r2SCAN gives Mg on B's site next to S on N's site in BN (F-43m) a transition level ε(0/+) measured from the VBM of 0.05 eV.
r2SCAN predicts that Co1 Fe1 Hf4 P2 (Pm) has a Fe-projected spin moment magnitude from a calculation with spin-orbit coupling of 1.86 Bohr magnetons and a Co-projected spin moment magnitude from a calculation with spin-orbit coupling of 0.17 Bohr magnetons.
rVV10 gives S6 Sn1 Ta1 Zr1 (P3m1) (pressure: 3 GPa) a lowest q = 0 optical phonon frequency ν_opt (minus sign if imaginary) of 32.41 1/cm.
r2SCAN with spin–orbit coupling predicts that Ba1 Bi1 F1 Se2 (P4/nmm) (remark: The undoped crystal's own electrons and holes change the coefficient by 10 μV/K or more up to 10¹⁹ per cm³ at 600 K and up to 10²⁰ at 900 K, and the second set's often at heavier doping and lower temperature too. Those values, of which some even have their sign reversed, hang on the gap, and on giving electrons and holes the same relaxation time. r2SCAN usually makes a gap too narrow. HSE06 gives these bands a gap of 0.54 eV) has an intrinsic S_aa(300 K) of -420 uV/K, an intrinsic S_aa(600 K) of -298 uV/K, an intrinsic S_aa(900 K) of -235 uV/K, a Seebeck tensor component S_cc at 300 K without doping of 655 uV/K, a Seebeck tensor component S_cc at 600 K without doping of 556 uV/K and a Seebeck tensor component S_cc at 900 K without doping of 456 uV/K.
r2SCAN+rVV10 predicts that amorphous Si0.85Ca0.15O0.7N0.76 (remark: a learned potential made the glass) has a density of 2.83 g/cc.
r2SCAN, initial state alone gives Cu1 Hg2 Se3 (Imm2) (element: Se) a mean initial-state Se 3d5/2 core-level binding energy of 53.33 eV and an initial-state ΔE_B of Se 3d5/2 (max − min over sites) of 0.09 eV.
r2SCAN gives ZrTi2Rh3 (P4/mmm) a maximum ρλ over the transport axes of 26.0 ×10⁻¹⁶ Ω m² and a transport spin polarization P_t of 3 %.
r2SCAN+U+rVV10 gives I4 Mn1 Ni1 (R-3m) an enthalpy of formation of -0.56 eV per atom.
r2SCAN predicts that Ca4 Ce3 N8 Pu1 (R-3m) has an energy above the convex hull of 1 meV atom⁻¹, a crystal binding energy relative to isolated atoms of 5.36 eV per atom, a density of 6.25 g/cc and a formation energy with SOC of -1.515 eV per atom.
r2SCAN+rVV10 predicts that a stack of two CdC4N2H4Cl2 monolayers has an energy per unit area required to separate the layers of 0.321 J/m², a tangential interface stiffness (K_t) of 16.7 GPa/nm and an interlayer gap between outermost atomic planes of 1.965 angstrom.
r2SCAN+rVV10 predicts that a film of Sn(100) on Pt2Si(101) (ThH2 structure) (remark: this method failed its lab check) has a reversible work per unit area to separate the interface into two free surfaces of 1.93 J/m², a work of adhesion W_ad (at most 2γ_metal) of 1.19 J/m² and an equilibrium contact angle of 0 deg.
PBEsol predicts that PMCA CZTS has an enthalpy of formation of -0.49 eV per atom. In experiments on Cu2ZnSnS4 (I-4), the formation enthalpy is -468 kJ/mol (at 298 K, by reaction calorimetry from simple sulphides).
v2-sregTM gives Al4 Co2 Ni3 Pt3 (Pm) (pressure: 15 GPa) an electronic density of states near the Fermi level (within about 0.4 eV) of 0.671 states/eV per atom, a spin polarization P close to the Fermi level of -26.18 % and a maximum site-projected spin moment of 1.302 Bohr magnetons.
r2SCAN gives the Au host with Cu solute a d(SFE)/dc of 1.698 mJ/m² per at.%, a SFE of the solute-free matrix of 32.428 mJ/m² and a solute misfit volume of -5.106 Å^3.
r2SCAN+rVV10 and r2SCAN gives ZnIn2Te4 (zinc indium telluride) (I-42m) a hole polaron coupling constant (Froehlich alpha) of 0.508, a h⁺ polaron binding energy of 10 meV, a polaron mass for holes of 0.48 m₀ and a mean polar LO phonon energy of 20 meV.
HSE06 predicts that Ge on Si's site next to Si on N's site in β-Si3N4 (P63/m) (remark: Ge_Si–Si_N(+1) can rearrange into a lower defect; the host may rearrange around Ge_Si–Si_N(+1); Ge_Si–Si_N can rearrange into a lower defect) has a transition level ε(+/2+) measured from the VBM of 1.48 eV, a transition level ε(+/2+) measured down from the CBM of 4.30 eV, a transition level ε(-/+) measured from the VBM of 2.36 eV and a transition level ε(-/+) measured down from the CBM of 3.41 eV.